Crystal & Symmetry & System & Functional & Remark & Estimated energy of Ce³⁺'s lowest 4f-5d absorption [eV] \\
\hline
Ca$_{4}$ZnO$_{5}$ & I4 & - & PBEsol ΔSCF, scaled to measurement & - & 2.58 \\
Li$_{2}$Ba$_{3}$H$_{4}$OCl$_{2}$ & I4/mmm & site: Ba2 & r2SCAN+U ΔSCF, scaled to measurement & - & 2.97 \\
Li$_{3}$SrCaPN$_{4}$ & P2$_{1}$ & - & r2SCAN+U ΔSCF, scaled to measurement & - & 1.82 \\
Ba$_{2}$ZnSi$_{2}$O$_{7}$ & C2/c & - & r2SCAN+U ΔSCF, scaled to measurement & - & 3.83 \\
Li$_{4}$Sr$_{2}$YAlSiN$_{6}$ & Cm & - & r2SCAN+U ΔSCF, scaled to measurement & - & 2.32 \\
RbNa$_{2}$Ba$_{2}$H$_{5}$Br$_{2}$ & I4/mmm & - & PBEsol ΔSCF, scaled to measurement & - & 3.19 \\
LaLu(BO$_{3}$)$_{2}$ & R$\bar{3}$ & - & r2SCAN+U ΔSCF, scaled to measurement & - & 3.78 \\
Sr$_{3}$Nb$_{2}$O$_{8}$ & R$\bar{3}$m & - & PBEsol ΔSCF, scaled to measurement & in a strongly distorted host & 3.42 \\
Li$_{2}$CaMgAl$_{2}$N$_{4}$ & Pc & - & r2SCAN+U ΔSCF, scaled to measurement & - & 1.90 \\
Rb$_{2}$GdScO$_{4}$ & P2/m & - & r2SCAN+U ΔSCF, scaled to measurement & - & 1.97 \\